Computed values

We ran r²SCAN+rVV10 on the (211) facet of PdMg$_2$O$_4$ [Imma] and found that its surface energy is 1.79 J/m2.

We ran DFT-r2SCAN on delta-Pd2Al3 [P-3m1] (-1% biaxial strain in the (11-20) plane) and found that its volume is 15.7 Å³/atom.

We ran DFT (LDA) on the (010) surface of AgSn5 [Cmmm] (14.7 Å film) and found that its work function is 4.31 eV.

When PdCuSbS$_3$ [P2$_1$2$_1$2$_1$] (temperature: 300, mass of: Pd, mass: 58.7) is calculated with Boltzmann equation in r²SCAN, with Pd's mass set to 58.7, the share of the lattice thermal conductivity that is tunnelling between modes at 300 K by the Boltzmann equation in r2SCAN, with one element's mass changed is 4.86 %, the share of the heat-carrying phonons' scattering that is by four-phonon collisions at 300 K by the Boltzmann equation in r2SCAN, with one element's mass changed is 7.2 %, the free path beyond which half of the heat is carried at 300 K by the Boltzmann equation in r2SCAN, with one element's mass changed is 74.6 nm, the lattice thermal conductivity along a at 300 K by the Boltzmann equation in r2SCAN, with one element's mass changed is 2.70 W/(m K), the lattice thermal conductivity along b at 300 K by the Boltzmann equation in r2SCAN, with one element's mass changed is 4.34 W/(m K) and the lattice thermal conductivity along c at 300 K by the Boltzmann equation in r2SCAN, with one element's mass changed is 2.55 W/(m K).

We ran r²SCAN+rVV10 on Ac2Ni2I [P-6m2] and found that its calculated band gap with spin-orbit coupling is 0.00 eV.

We ran r²SCAN+rVV10 on C$_{20}$H$_{19}$NO$_4$S [P1] and found that its energy above hull is 190 meV/atom, its cohesive energy is 5.03 eV/atom and its density is 1.43 g/cm³.

When PbSr$_2$Sb$_2$ [Cmc2$_1$] is calculated with DFT-PBEsol (remark: doubtful), the static dielectric constant is 26.3.

When RbTl2TaCl8 [P2/m] is calculated with r²SCAN+rVV10, the electrons per atom (filled shells, Rb 4p) is 6.0, the band centre from the valence band top (filled shells, Rb 4p) is -9.59 eV, the electrons per atom (filled shells, Tl 6s) is 1.9, the band centre from the valence band top (filled shells, Tl 6s) is -3.24 eV, the electrons per atom (filled shells, Tl 6p) is 0.8 and the electrons per atom (filled shells, Ta 5d) is 3.3.

When CrAgRb$_2$I$_6$ [P$\bar{3}$m1] (in the ferromagnetic phase) is calculated with DFT-PBEsol, the largest spin moment on one atom is 2.989 μB.

We ran DFT-r2SCAN on ZnHoCsTe$_3$ [Cmcm] and found that its shear modulus is 13 GPa and its Young's modulus is 32 GPa.

We ran PBE0 on Li on Zn's site next to a vacancy of Zn in InGaZnO4 [P2/m] (an ordered alloy) and found that its transition level above valence band (-2/-3) is 2.20 eV.

We ran r²SCAN+rVV10 on the (0001) facet of Bi$_{10}$Se$_3$ [R$\bar{3}$m] (Bi termination above Bi, Bi, Bi and Se) and found that its surface energy is 0.27 J/m2.

When an antimony interstitial in Au$_3$Y$_3$Sb$_4$ [I$\bar{4}$3d] is calculated with r²SCAN with HSE06 band edges (remark: further charges may be stable), the transition level above valence band (+1/0) is 0.96 eV and the transition level below conduction band (+1/0) is 0.01 eV.

When HgZnSi2As4 [I-4] is calculated with DFT-r2SCAN, the formation energy is -0.15 eV/atom.

We ran r²SCAN+rVV10 on GeSb$_2$Te$_4$ (0001) (R$\bar{3}$m)/Si (111) (Fd$\bar{3}$m) and found that its shortest distance across is 2.66 Å.

When Pd$_8$Ca$_3$Sb [R3m] is calculated with DFT-r2SCAN, the resistivity times mean free path along worst axis is 28.9 ×10⁻¹⁶ Ω m².

When Zr$_2$Sc [C2/m] is calculated with DFT-r2SCAN, the unscreened plasma energy of free electrons is 2.67 eV, the least unscreened plasma energy over polarisations is 2.14 eV, the lowest plasmon is 8.91 eV, the plasmonic quality −ε1/ε2 at 633 nm is 0.07, the sunlight absorbed by an opaque piece is 39 % and the daylight through a 10 nm film is 18 %.

We ran DFT-r2SCAN on B2 zirconium cobalt [Pm$\bar{3}$m] and found that its bulk modulus is 133 GPa. As measured, ZrCo (Pm-3m) has a bulk modulus of 140 GPa (polycrystal, 296 K, ultrasonic).

We ran DFT-HSE06 on CdAs2 [I4122] and found that its calculated least direct gap is 1.50 eV and its calculated band gap with spin-orbit coupling is 0.93 eV. In the lab, CdAs2 (I4122) shows a band gap of 1.0 eV (approximate value, crystalline).

We ran r²SCAN+SOC on yttrium carbodiimide [C2/m] and found that its valence spin splitting is 0.00 meV, its valence spin splitting coefficient α is 0.00 eV Å, its conduction spin splitting is 0.00 meV and its conduction spin splitting coefficient α is 0.00 eV Å.

When P6/mmm YCo5(10-10) on R-3 CaPtF6(01-12) is calculated with r²SCAN+rVV10 with HSE06 band edges (remark: this method failed a lab check: a barrier's change between two metals on one substrate), the electron barrier is 1.53 eV and the hole barrier is 3.11 eV.

When delafossite silver aluminate [R$\bar{3}$m] (600 K) is calculated with DFT-r2SCAN, the cubic forces at classical thermal displacements percent of harmonic is 20, the four phonon percent of heat carrying phonons scattering is 18 and the tunnelling percent of conductivity is 2.

We ran r²SCAN with HSE06 band edges on F on O's site in SrGa2O4 [P21] (site 2a at 0.09 0.48 0.73, in the growth that favours it most) (remark: further charges may be stable) and found that its formation energy with Fermi level at valence band top (charge +1) is -2.25 eV and its formation energy with Fermi level at valence band top (charge -1) is 6.33 eV.

When YSeO3F [P21/m] (-1.5% uniaxial strain along [100]) is calculated with DFT (LDA), the calculated smallest direct gap is 4.119 eV.

When WCoSrO$_6$ [C2] is calculated with r²SCAN+SOC, the magnetic anisotropy constant is 0.25 MJ/m³ and the magnetic anisotropy energy is 0.18 meV per magnetic atom.

We ran r²SCAN+rVV10 on SnIn$_2$O$_5$ [P$\bar{1}$] and found that its net magnetic moment is 0.00 μB/atom.

We ran r²SCAN+U on Mn$_2$TeO$_6$ [Pbcm] and found that its hole mass (along c) is 1.8 m_e, its hole mass (along a) is 3.0 m_e and its hole mass (along b) is 4.8 m_e.

When Ni3VTe2Se2 [Cmm2] is calculated with DFT-r2SCAN, the sizes of spin moments (with spin-orbit coupling, Ni) is 0.51 μB, the sizes of spin moments (with spin-orbit coupling, V) is 0.49 μB and the net spin moment (with spin-orbit coupling) is 2.46 μB per formula unit.

We ran DFT-r2SCAN on TiAg$_2$K$_2$S$_4$ [C222] and found that its volume is 25.3 Å³/atom.

We ran DFT-r2SCAN on NiScSi [Pnma] and found that its interband ε2 (3 eV) is 13 and its interband ε2 (5 eV) is 8.8.

When the (0001) facet of CoSnB$_2$O$_6$ [R$\bar{3}$] (a half-occupied layer of Co termination above BO$_3$) is calculated with r²SCAN+U, the moment within spheres of topmost atoms (Co) is 2.43 μB.

When Pd$_4$Sr$_3$As$_4$ [Pmmm] is calculated with DFT-r2SCAN, the colour CIELAB (L*) is 67, the colour CIELAB (a*) is -1, the colour CIELAB (b*) is 1 and the colour CIELAB (C*) is 1.